DFT results

* TaTi₂Mo₅ (P4₂/mmc, No. 131): HISS calculated bandgap energy 0.0 eV
* K3Tm(PO4)2 (P21/m): HSE (remark: 4f levels left out) calculated bandgap energy 7.1 eV
* In₄(P₂S₆)₃ (P2₁/c, No. 14): HSEsol calculated bandgap energy 2.6 eV
* Cs₄AuCuAs₂ (C2/m, No. 12): HSE calculated bandgap energy 1.6 eV
* Cd₅SeS₄ (I4̄, No. 82): HSE calculated bandgap energy 2.0 eV
* zinc-blende MgSe (F-43m), -1.5% biaxial strain in the (001) plane: RS-DDH calculated bandgap energy 4.2 eV; vs measured: unstrained MgSe (zinc blende, F-43m): band gap = 4.05 eV (300 K)
* SrAl₂O₄ (Pnma, No. 62): r²SCAN calculated bandgap energy 5.2 eV; vs measured: SrAl2O4 (P21): band gap = 6.5 eV
* BaLuTe₂ (P4/mmm, No. 123), on the lattice of BaLaTe2: GGA-PBEsol calculated bandgap energy 0.0 eV
* MgCd2Se3 (Cc): r2SCAN0 calculated bandgap energy 3.1 eV
* SiC₂N₄ (Pn3̄m, No. 224), +3.6% biaxial strain in the (111) plane, other dimensions held: DD-PBE0 (remark: doubtful: the step to a band edge, which was taken from another method's bands, may not hold here) calculated bandgap energy 7.2 eV
* Mn₂ZnAs₂ (P3̄m1, No. 164): PBE+U calculated bandgap energy 0.0 eV
* HfRe₃CoIr₃ (P6̄m2, No. 187): r²SCAN calculated bandgap energy 0.0 eV
* NiFeTeO₆ (P4₂nm, No. 102): HSE calculated bandgap energy 1.4 eV
* Zn₄TeS₃ (R3m, No. 160): an optimally tuned hybrid with spin-orbit coupling calculated bandgap energy 1.4 eV
* CuAu-ordered InGaP₂: HSE calculated bandgap energy 1.8 eV; vs measured: Ga0.5In0.5P (alloy, F-43m): band gap = 1.9 eV (298 K, direct, random alloy (disordered Ga/In))
* Tl₂PrPmSe₄ (P2/m, No. 10): r2SCAN+rVV10 (remark: 4f levels left out) calculated bandgap energy 1.3 eV
* Al₅AsSb₄ (I4̄, No. 82): HSE12 calculated bandgap energy 2.0 eV
* RbLiCuF6 (Imma): HSE calculated bandgap energy 0.5 eV
* M-Nb₂O₅: HSE calculated bandgap energy 2.9 eV; vs measured: Nb2O5 (U3O8 type): band gap = 3.3 eV
* RaSrCo₂O₆ (Amm2, No. 38): HSE calculated bandgap energy 2.6 eV
* Li2BrCl (P-4m2): HSE calculated bandgap energy 6.4 eV
* Sn(SCN)₂ (P1̄, No. 2): HSE calculated bandgap energy 3.2 eV; vs measured: optical gap = 3.37 eV (powder, diffuse reflectance)
* Hf₂TiPd₄P₄ (Pm, No. 6): HSE calculated bandgap energy 0.0 eV
* W₄Mo (Fmmm, No. 69), +2.4% uniaxial strain along [010], other dimensions held: HSE calculated bandgap energy 0.0 eV
* Pu₄Cl₅F₄ (I4/m, No. 87): HSE calculated bandgap energy 0.0 eV
* V₂TeO₇ (P2₁2₁2₁, No. 19): HSE calculated bandgap energy 3.9 eV
* Zn₀.₈₇₅Mg₀.₁₂₅SiN₂ (Pna2₁, No. 33), random mixed crystal: HSE calculated bandgap energy 4.9 eV
* Ti₂Co₂Pd₂GaAl (P4̄m2, No. 115), on the lattice of Mn2Co2Pd2GaAl: HSE calculated bandgap energy 0.0 eV
* delta-SnAu (P63/mmc): GGA-PBEsol calculated bandgap energy 0.0 eV; vs measured: band gap = 0 eV (B8_1, a metal, no gap)
* Cl (Cmce, No. 64), at 4 GPa: r2SCAN+D3(BJ) calculated bandgap energy 2.5 eV
* RbPbBr₃ (Cmcm, No. 63): HSE calculated bandgap energy 3.5 eV
* orthorhombic PdS2 (Pbca), on the r2SCAN+rVV10 structure: HSE calculated bandgap energy 0.9 eV; vs measured: band gap = 0.8 eV (powder, upper end of quoted experimental range 0.7-0.8 eV)